Q: What does r2SCAN meta-GGA give for Ba₂SrPt (No. 52)?
A: The states at the Fermi level is 0.42 per eV per atom.

Task: estimate the r2SCAN meta-GGA result for inverse spinel magnesium indium oxide (No. 91).
Answer: vibrational free energy (50 K) 64 meV/atom, vibrational free energy (100 K) 63 meV/atom, vibrational free energy (200 K) 54 meV/atom, vibrational free energy (298 K) 38 meV/atom, vibrational free energy (600 K) -48 meV/atom and vibrational free energy (1000 K) -217 meV/atom

When KCu3S2 (C2/m) is measured, the band gap is 1.46 eV (powder, UV-vis absorption).
Task: estimate the PBE0 result for KCu₃S₂ (No. 12) (on the r2SCAN structure).
Answer: theoretical band gap 2.21 eV

Task: estimate the r2SCAN meta-GGA result for Ba₈Sr₇Eu(O₂)₁₆ (No. 1) (remark: the magnetic order is undecided).
Answer: largest atomic moment 6.68 μB, magnetisation 0.11 T and lead of parallel spins over the best other order 0.0 meV per magnetic atom